Formula; Symmetry; Theory; Remark; Result; measured
monoclinic F1 Fe1 Mo1 O4; C2/c, No. 15; r²SCAN+U; -; "E above hull 3 meV atom⁻¹; crystallographic density Dx 3.87 g/cm3"; -
monoclinic S4 Sr2 V1; P2_1/m, No. 11; r²SCAN+rVV10; -; "E above hull 51 meV atom⁻¹; cohesive energy (E_coh) 4.85 eV/atom; crystallographic density Dx 3.41 g/cm3"; -
monoclinic I5 La1 Y1; P2_1/m, No. 11; r²SCAN+rVV10; -; "E above hull 20 meV atom⁻¹; cohesive energy (E_coh) 3.90 eV/atom; crystallographic density Dx 5.36 g/cm3; spin-orbit-corrected formation energy per atom -1.615 eV/atom"; -
CuMgP4O12; C2/c; r²SCAN; -; "E above hull 4 meV atom⁻¹; cohesive energy (E_coh) 5.24 eV/atom; crystallographic density Dx 3.20 g/cm3"; -
CdPu4O12; C2/m; r²SCAN+U; -; "E above hull 167 meV atom⁻¹; crystallographic density Dx 7.66 g/cm3"; -
tetragonal In1 Pu2 Rh2; P4/mbm, No. 127; r²SCAN; One compound that might be among its lowest competing phases, Pu5Rh4 (from the Materials Project, space group Pnma, with 36 atoms in its primitive cell), went uncalculated, so the energy above the hull may be too low; E above hull 0.0 meV atom⁻¹; -
monoclinic C13H11ClN2O2; P2_1, No. 4; r²SCAN+rVV10; -; "E above hull 372 meV atom⁻¹; cohesive energy (E_coh) 4.96 eV/atom; crystallographic density Dx 1.52 g/cm3"; -
monoclinic Pb2 Se6 Sn1 Sr3; C2/m, No. 12; r²SCAN+rVV10; -; "E above hull 42 meV atom⁻¹; cohesive energy (E_coh) 4.10 eV/atom; crystallographic density Dx 5.94 g/cm3; spin-orbit-corrected formation energy per atom -1.416 eV/atom"; -
monoclinic Fe8 Ga1 O16 Zn3; Pm, No. 6; r²SCAN+U; -; "E above hull 16 meV atom⁻¹; crystallographic density Dx 5.35 g/cm3"; -
monoclinic Al2 K3 P3; P2_1/m, No. 11; r²SCAN+rVV10; -; "E above hull 0.0 meV atom⁻¹; cohesive energy (E_coh) 3.35 eV/atom; crystallographic density Dx 2.18 g/cm3"; -
orthorhombic Ag1 Ba2 In1 Te5; Cmc2_1, No. 36; r²SCAN+rVV10; -; "E above hull 81 meV atom⁻¹; cohesive energy (E_coh) 3.57 eV/atom; crystallographic density Dx 5.64 g/cm3; spin-orbit-corrected formation energy per atom -1.031 eV/atom"; -
K2CdO2; Pbcn; r²SCAN; -; "E above hull 0.0 meV atom⁻¹; cohesive energy (E_coh) 2.99 eV/atom; crystallographic density Dx 3.88 g/cm3"; -
tetragonal Cl6 Rb2 Tc1; I4/mmm, No. 139; r²SCAN+rVV10; -; "E above hull 0.0 meV atom⁻¹; cohesive energy (E_coh) 3.55 eV/atom; crystallographic density Dx 3.34 g/cm3"; -
orthorhombic K2 O6 S3; Pnma, No. 62; r²SCAN; -; "E above hull 41 meV atom⁻¹; cohesive energy (E_coh) 4.11 eV/atom; crystallographic density Dx 2.34 g/cm3"; density 2.304 g/cm³ (orthorhombic)
rhombohedral Ag1 I3 Tl2; R-3, No. 148; r²SCAN+rVV10; -; "E above hull 0.0 meV atom⁻¹; cohesive energy (E_coh) 2.63 eV/atom; crystallographic density Dx 7.23 g/cm3; spin-orbit-corrected formation energy per atom -0.528 eV/atom"; -
Ce5C2Cl9; P-1; r²SCAN+U; -; "E above hull 0.0 meV atom⁻¹; crystallographic density Dx 4.45 g/cm3"; -
orthorhombic Ba1 Lu2 Se4; Pnma, No. 62; r²SCAN+rVV10; -; "E above hull 0.0 meV atom⁻¹; cohesive energy (E_coh) 5.42 eV/atom; crystallographic density Dx 6.94 g/cm3"; density 6.97 g/cm³ (CaFe2O4 type, X-ray)
rhombohedral Ba4 Ca1 Mn2 Mo1 O12; R3m, No. 160; r²SCAN+U; -; "E above hull 11 meV atom⁻¹; crystallographic density Dx 5.70 g/cm3"; -
monoclinic C7H7ClO2S; P2_1/c, No. 14; r²SCAN+rVV10; -; "E above hull 286 meV atom⁻¹; cohesive energy (E_coh) 4.67 eV/atom; crystallographic density Dx 1.67 g/cm3"; -
monoclinic C12H16O2; P2_1/c, No. 14; r²SCAN+rVV10; -; "E above hull 150 meV atom⁻¹; cohesive energy (E_coh) 4.71 eV/atom; crystallographic density Dx 1.38 g/cm3"; -
triclinic C11H9AuCl3N; P-1, No. 2; r²SCAN+rVV10; -; "E above hull 211 meV atom⁻¹; cohesive energy (E_coh) 4.83 eV/atom; crystallographic density Dx 2.49 g/cm3; spin-orbit-corrected formation energy per atom -0.102 eV/atom"; -
C11H9ClN2O2; P-1; r²SCAN+rVV10; -; "E above hull 276 meV atom⁻¹; cohesive energy (E_coh) 5.08 eV/atom; crystallographic density Dx 1.55 g/cm3"; -
Sc2HfS5; Cmcm; r²SCAN; -; "E above hull 76 meV atom⁻¹; cohesive energy (E_coh) 5.62 eV/atom; crystallographic density Dx 3.76 g/cm3; spin-orbit-corrected formation energy per atom -1.972 eV/atom"; -
monoclinic Ba1 F8 Hg2; C2, No. 5; r²SCAN; -; "E above hull 0.0 meV atom⁻¹; cohesive energy (E_coh) 2.99 eV/atom; crystallographic density Dx 6.80 g/cm3; spin-orbit-corrected formation energy per atom -2.087 eV/atom"; -
triclinic Br8 Pu1 Rb1 Sn2; P-1, No. 2; r²SCAN+rVV10; -; "E above hull 68 meV atom⁻¹; cohesive energy (E_coh) 3.29 eV/atom; crystallographic density Dx 4.74 g/cm3; spin-orbit-corrected formation energy per atom -1.335 eV/atom"; -
orthorhombic Lu1 S4 Si1 Tl1; P2_12_12_1, No. 19; r²SCAN; -; "E above hull 0.0 meV atom⁻¹; cohesive energy (E_coh) 4.58 eV/atom; crystallographic density Dx 5.19 g/cm3; spin-orbit-corrected formation energy per atom -1.286 eV/atom"; -
rhombohedral Cd1 Cs2 K2 Sb2; R-3m, No. 166; r²SCAN+rVV10; -; "E above hull 32 meV atom⁻¹; cohesive energy (E_coh) 2.01 eV/atom; crystallographic density Dx 3.36 g/cm3; spin-orbit-corrected formation energy per atom -0.538 eV/atom"; -
triclinic C14H6Br2O2; P-1, No. 2; r²SCAN+rVV10; -; "E above hull 282 meV atom⁻¹; cohesive energy (E_coh) 5.50 eV/atom; crystallographic density Dx 2.23 g/cm3"; -
tetragonal Al2 Be1 S4; I-42m, No. 121; r²SCAN; -; "E above hull 0.0 meV atom⁻¹; cohesive energy (E_coh) 4.51 eV/atom; crystallographic density Dx 2.36 g/cm3"; -
tetragonal Ca1 Cl2 Fr2 I2; I4/mmm, No. 139; r²SCAN+rVV10; -; "E above hull 0.0 meV atom⁻¹; crystallographic density Dx 4.69 g/cm3; spin-orbit-corrected formation energy per atom -2.209 eV/atom"; -
monoclinic Br6 K2 Ru1; C2/m, No. 12; r²SCAN+rVV10; -; "E above hull 0.0 meV atom⁻¹; cohesive energy (E_coh) 3.06 eV/atom; crystallographic density Dx 4.13 g/cm3"; -
K2Ce(PO4)2; I41/amd; r²SCAN; -; "E above hull 26 meV atom⁻¹; cohesive energy (E_coh) 5.49 eV/atom; crystallographic density Dx 3.25 g/cm3"; -